Computed values

PET-OMat-S (machine-learned potential) predicts that TiCuAl2 (Fm-3m) has a cell volume per atom of 14.8 Å^3/atom.
r2SCAN gives tetragonal Li4Mg2HgTl (P-4m2) a cell volume per atom of 18.9 Å^3/atom.
Measurements on SiO2 (Fd-3m) find a volume of 15.04 Å³/atom (diffraction). LDA predicts that SiO2 (Fd-3m) has a cell volume per atom of 16.8 Å^3/atom.
PBEsol predicts that tetragonal ordered In0.5Al0.5P0.25As0.75 (P-4m2) (biaxially strained by -1% in the (110) plane) has a cell volume per atom of 24.5 Å^3/atom.